Computed values

compound, symmetry, case, experimental value, functional, remark, result
orthorhombic Cr1 O4 Tl2, Pnma, -, -, r2SCAN shifted to the HSE06 gap, -, onset of direct absorption at 1 per μm 3.54 eV; calculated onset above band gap 0.24 eV; onset of direct absorption at 10 per μm 3.60 eV; direct absorption at 589 nm 0.00 per μm; efficiency of an ideal solar cell 0.5 μm thick by direct absorption 1.0 %
α-Ta5Si3, I4/mcm, -, -, DFT (r2SCAN), -, colour CIELAB (L*) 78; colour CIELAB (a*) 1; colour CIELAB (b*) 2; colour CIELAB (C*) 2
rhombohedral Pa1 Rb4 Sc3 Se8, R-3m, -, -, r2SCAN+rVV10, -, "electrons per atom (filled shells, Rb 4p) 6.0; band centre from the Fermi level (filled shells, Rb 4p) -12.86 eV; electrons per atom (filled shells, Sc 3d) 1.6; electrons per atom (filled shells, Pa 6d) 2.5; electrons per atom (filled shells, Pa 5f) 1.9; band centre from the Fermi level (filled shells, Pa 5f) -1.45 eV"
SrNi3Zn6, R3m, -, -, DFT (r2SCAN), -, states at the Fermi level per eV per atom of its element (Sr 4d) 0.52; states at the Fermi level per eV per atom of its element (Ni 3d) 0.40; states at the Fermi level per eV per atom of its element (Zn 3d) 0.007
alpha-BeBr2, -, conduction-band electrons, -, r2SCAN with spin–orbit coupling, -, highest power factor over relaxation time (300 K) 9.6 ×10¹⁰ W/(m K² s); highest power factor over relaxation time (600 K) 31 ×10¹⁰ W/(m K² s); highest power factor over relaxation time (900 K) 55 ×10¹⁰ W/(m K² s)
TiW, Cmmm, -, -, DFT (r2SCAN), -, volume 16 Å³/atom
orthorhombic ordered SrSe0.25Te0.75, Cmmm, [100] axis strained uniaxially by +1.2%, -, hybrid DFT (HSE06), doubtful, electron effective mass 0.35 m_e
monoclinic Eu1 Na5 Nb1 P4, Cc, -, -, DFT (r2SCAN), -, nearest neighbours (Nb–P) 2.38 Å; nearest neighbours (Na–P) 2.85 Å; nearest neighbours (Eu–P) 2.95 Å
orthorhombic C1 Co2 La2 Si1, Immm, -, -, DFT (r2SCAN), -, formation energy -0.4 eV/atom
monoclinic Bi1 Ga1 Te1, Pm, calculated at 600 K, -, r2SCAN+rVV10, -, median free path (heat carriers) 13 nm; median speed (heat carriers) 1.2 km/s; median lifetime (heat carriers) 12 ps
monoclinic Co4 Ga11 Mg1, P2/m, -, -, DFT (r2SCAN), -, interband ε2 (3 eV) 23; interband ε2 (5 eV) 11
trigonal Mg2 Pd3 Sb1, P-3m1, "(0001) biaxial strain, ε = +2.4%", -, HSEsol, doubtful, energy relative to the unstrained cell 12.34 meV/atom
Ba2CeCu2S5, C2/m, -, -, DFT (r2SCAN), -, distance to the next valence band 0.00 eV
3R-WS2, R3m, -0.8% uniaxial strain along [1-100], unstrained WS2 (R3m): volume = 17.74 Å³/atom (diffraction), rVV10, -, volume 18 Å³/atom
hexagonal C1 Sn1, P-6m2, -, -, hybrid DFT (HSE06), -, calculated band gap 0.0 eV
trigonal Ge1 I1 K1 O6, P312, -, -, DFT (r2SCAN), -, hole mass (in the ab plane) 16 m_e; hole mass (along c) 35 m_e